Simulation summary

r²SCAN+U+rVV10 predicts that CuFe3O16P4 (space group Pm) has a maximum on-site magnetic moment of 3.97 Bohr magnetons, a μ_0M_s of 0.13 T and an energetic preference for ferromagnetism over the lowest-lying alternative ordering of -88 meV per magnetic atom.
r2SCAN predicts that B2Nb2Ru5Y (space group Cmmm) has an elastic constant C44 of 115 GPa, an elastic constant C55 of 117 GPa and an elastic constant C66 of 107 GPa.
r²SCAN+rVV10 shifted to the HSE06 gap predicts that F10I6Rb6Sn5 (space group C2/m) has a static refractive index n(0) of 2.04, an ion-clamped dielectric constant of 4.15, a n(589 nm) of 2.58, a Δn (long-wavelength limit) of 0.242, a 589 nm birefringence of 1.337 and an E_onset (direct absorption, α = 1/μm) of 2.15 eV.
r²SCAN+rVV10 gives Ge4As2Te7(0001) [R-3m]/MgB9N(10-11) [R-3m] a separation work of 1.23 J/m2, a minimum atom–atom distance between film and substrate of 2.30 Å and a potential step due to the interface dipole of -0.349 eV.
r²SCAN with HSE06 band edges predicts that a Cl antisite on the O site in BaCl2·H2O (space group Pnma) (in the growth that favours it most) has a defect formation energy ΔHD,q (q = +1, EF = EV) of -0.11 eV and a defect formation energy ΔHD,q (q = -1, EF = EV) of 5.38 eV.
r2SCAN gives Lu2WO6 (space group P212121) a highest LO frequency of the IR-active modes of 853 cm⁻¹.
r2SCAN predicts that Ga2Ni5Ti (space group I4/mmm) has a Bader partial charge averaged over Ti sites of 1.46 e, a Bader partial charge averaged over Ni sites of -0.40 e and a Bader partial charge averaged over Ga sites of 0.28 e.
r²SCAN+rVV10 gives CsPrS2SeZn (space group Pnma) a density ρ of 4.40 g/cc.
r²SCAN+U gives Co3NiO8Tl (space group C2/m) a formation energy per atom of -0.98 eV per atom.
HSE06 with spin–orbit coupling gives mobile electrons in BBiGa2O6 (space group C2/c) a thermoelectric power (TEP) at 900 K with doping of 1e+18 per cubic centimetre of -755 μV/K, a thermoelectric power (TEP) at 900 K with doping of 1e+19 per cubic centimetre of -556 μV/K, a thermoelectric power (TEP) at 900 K with doping of 1e+20 per cubic centimetre of -358 μV/K and a thermoelectric power (TEP) at 900 K with doping of 1e+21 per cubic centimetre of -159 μV/K.
r2SCAN gives AlBiIrO6 (space group P-31c) (at 300 K) a median phonon mean free path for heat conduction of 21 nm, a median vg (heat carriers) of 2.2 km s⁻¹ and a median phonon lifetime (heat-carrying modes) of 10 ps.
r²SCAN+rVV10 gives Pm-3m NiAl(110) on F-43m GaP(110) a minimum atom–atom distance between film and substrate of 2.22 Å and a potential step due to the interface dipole of 0.30 eV.
r²SCAN+rVV10 predicts that Bi2KRb5 (space group P-6m2) has an energy above the hull (EAH) of 4 meV per atom, an atomization energy per atom of 1.76 eV per atom, a density ρ of 3.74 g/cc and an E_form (SOC) of -0.482 eV per atom.
an estimate of Ce³⁺'s light (PBEsol ΔSCF and a learned potential's force constants, scaled to measurement) gives B2CaO6Sr2 (space group C2/m) an estimated photon energy of 5d → 4f emission from trivalent cerium of 2.38 eV.
r2SCAN predicts that the (100) surface of AgGeNbO5 (space group C2/c) (ending in O over O and AgGeNbO) has a surface energy σ of 0.76 J/m2.
r2SCAN gives AlBa2Mg3Sn4 (space group P-4m2) a Fermi-level density of states of 0.19 per eV per atom.
r2SCAN gives Ba2NiZn4 (space group I4/mmm) an average QTAIM atomic volume of Ba of 31.7 Å3, an average QTAIM atomic volume of Ni of 16.8 Å3 and an average QTAIM atomic volume of Zn of 27.2 Å3.
r2SCAN gives Ge10Ho3Ir4Sr2 (space group P4/mbm) (face: (0 0 1)) a {001} Wulff area fraction of 1 %.
r²SCAN+rVV10 gives Sb4Sn3 (space group R-3m) an unscreened plasma energy of the conduction electrons of 4.19 eV, a smallest eigenvalue of the unscreened plasma frequency tensor of 4.08 eV, a lowest bulk plasmon energy of 14.81 eV, a quasi-static Q_LSPR (−ε1/ε2) at 633 nm of 1.6, an αs (opaque sample) of 15 % and a daylight transmission at 10 nm thickness of 13 %.
r2SCAN gives AgBa2Cu (space group P4/mmm) a phonon-limited in-plane resistivity ρab at 300 K of 35.31 μΩ-cm, a ρc (phonon-limited, 300 K) of 42.19 μΩ-cm, an electron-phonon mass enhancement parameter λ of 0.693 and an electron mean free path at 300 K of 3.799 nm.
r2SCAN predicts that C3GaY3 (space group Pmma) has a G of 54.4 GPa, a tensile modulus of 135 GPa, a Poisson's ratio σ of 0.24, a density ρ of 4.98 g/cc, a bulk modulus of 87.1 GPa and a universal anisotropy index A^U of 0.15.
HSE06 gives AgIn4Ni (space group P4/mmm) (at 6 GPa) a min. optical phonon freq. at Γ (imag. as negative) of 83.59 cm⁻¹.
r2SCAN gives Ni2Pt (space group P-1) a Ni 3d PDOS per atom integrated over occupied states of 8.8, a Ni 3d-band center vs. EF (occupied states) of -2.22 eV, a Pt 5d PDOS per atom integrated over occupied states of 9.0 and a Pt 5d-band center vs. EF (occupied states) of -3.93 eV.
r2SCAN predicts that GaInSn6 (space group P4/mmm) has a Fermi-level density of states of 0.49 per eV per atom.